DFT-PBEsol run on rutile GeO2 (P42/mnm) finished: electron effective mass = 0.23 m_0
evGW0 from r²SCAN run on rhombohedral CsGeCl3 (R3m) finished: Eg^dir (evGW₀) = 3.55 eV
HSE06@PBE run on α-Si3N4, (11-20) plane strained biaxially by +3% finished: calculated lowest direct band-gap energy E_dir = 6.076 eV; vs lab value: unstrained Si3N4 (P31c): optical gap 5.6 eV (powder, diffuse reflectance edge)
r²SCAN with independent particles and r²SCAN's gap, where absorption reaches 1 per μm run on rhombohedral LiIn2P2 (R-3m), gap: own, wavelength: 589, thickness: 500 finished: threshold energy hν for an absorption coefficient of 1 per micron = 1.20 eV
r²SCAN+U run on triclinic Li5Mn4O10 (P1) finished: calculated density = 4.10 g/cm^3, formation energy ΔEcp relative to the most competing phases = 25 meV per atom
r²SCANh run on Rb2MnF4 (I4/mmm) finished: mean atomic volume = 17.5 Å³/atom
DFT-PBEsol run on RbK3Cl4 (Pm-3m) finished: vt (polycrystal) = 2.049 km/s, Debye temperature from elastic constants = 214.5 K; vs lab value: K0.75Rb0.25Cl (alloy, rock salt, Fm-3m): transverse speed of sound 1.986 km/s (300 K, Hill average from single-crystal constants, resonance), Debye temperature 207.1 K (300 K, from elastic constants, Hill average from single-crystal constants, resonance)
DFT-PBEsol run on Al3P2As (P3m1) finished: second-order elastic constant C13 = 43.72 GPa, second-order elastic constant C33 = 157.6 GPa, second-order elastic constant C44 = 38.35 GPa, νH = 0.274, estimated Vickers hardness (empirical correlation) = 6.577 GPa, longitudinal wave speed cL in a polycrystal = 7.020 km/s
r²SCAN+rVV10 run on MgZnSi2O6 (Pbca) finished: enthalpy of formation = -2.82 eV/atom
MACE-MPA-0 (machine-learned potential) run on orthorhombic In2GaN3 (Immm) finished: lowest Γ-point phonon frequency excluding acoustic modes (imaginary reported as negative) = -156.5 cm^-1
DFT-r2SCAN run on triclinic KLi3SiO4 (P1) finished: magnetic moment = 0.00 μB/atom
DFT-PBE run on layered LiCoO2 (R-3m) finished: mean atomic volume = 8.2 Å³/atom; vs lab value: volume 8.06 Å³/atom (diffraction)
DFT-r2SCAN run on LiYC (Cmcm) finished: calculated density = 4.08 g/cm^3, density of states at the Fermi level = 0.087 per eV per atom
DFT-r2SCAN run on cubic Lu6AgC2Bi (Fm-3m) finished: magnetic moment = 0.00 μB/atom
PET-OMAD-S (machine-learned potential) run on rhombohedral MoVC2 (R-3m) finished: mean atomic volume = 9.5 Å³/atom
Boltzmann equation in PET-MAD (on a structure that the potential relaxed and DFT didn't) run on monoclinic Na2PdO3 (C2/m), temperature: 300 finished: orientationally averaged κph at T = 300 K from the BTE with MLIP force constants = 11.30 W/m-K, MLIP-BTE lattice thermal conductivity κL in the best-conducting direction at 300 K = 15.60 W/m-K, lowest directional lattice thermal conductivity at 300 K from the Boltzmann transport equation with a machine-learning interatomic potential = 6.40 W/m-K, κph anisotropy ratio (max/min, 300 K, MLFF + BTE) = 2.45, Tr(κL)/3 of the isotope-pure crystal at 300 K from the phonon Boltzmann equation with an ML interatomic potential = 11.50 W/m-K, mean relative phonon linewidth at 300 K (BTE, machine-learning potential) = 1.0 %
DFT (LDA) run on rhombohedral ScGaPAs (R3m) finished: calculated energy band gap = 0.66 eV
r²SCAN+rVV10 run on BaMn2As2 (I4/mmm) finished: mean atomic volume = 22.9 Å³/atom
DFT-PBEsol run on trigonal NbTa2C3 (P-3m1) finished: lowest Γ-point phonon frequency excluding acoustic modes (imaginary reported as negative) = 110.1 cm^-1, basal-plane resistivity due to electron-phonon scattering at 300 K = 17.43 μΩ cm, phonon-induced electrical resistivity in the c direction at 300 K = 17.41 μΩ cm, electron-phonon coupling constant λ = 0.761, electron mean free path at 300 K = 4.467 nm
DFT-r2SCAN run on hexagonal EuPt5 (P6/mmm) finished: shear elastic modulus = 77 GPa, Young's modulus of elasticity = 204 GPa
DFT-r2SCAN run on orthorhombic V3NiSb4 (Cmcm) finished: enthalpy of formation = -0.23 eV/atom
an independent-particle absorption spectrum (r²SCAN, shifted to HSE06's gap) run on orthorhombic KP4N7 (Pnma), gap: HSE06, wavelength: 589, thickness: 500 finished: calculated absorption onset offset E_onset − Eg = 0.30 eV, real refractive index (589 nm) = 1.96, Δn(589 nm) = 0.041
r²SCAN+rVV10 run on monoclinic Mn5Se2S3 (C2) finished: largest atomic magnetic moment = 4.12 μB, saturation magnetisation μ_0M_s = 0.00 T, E(lowest non-FM order) − E(FM) = -182 meV per magnetic atom
DFT-PBE run on Pb3CdS4 (R-3m) (remark: doubtful) finished: electron effective mass = 0.25 m_0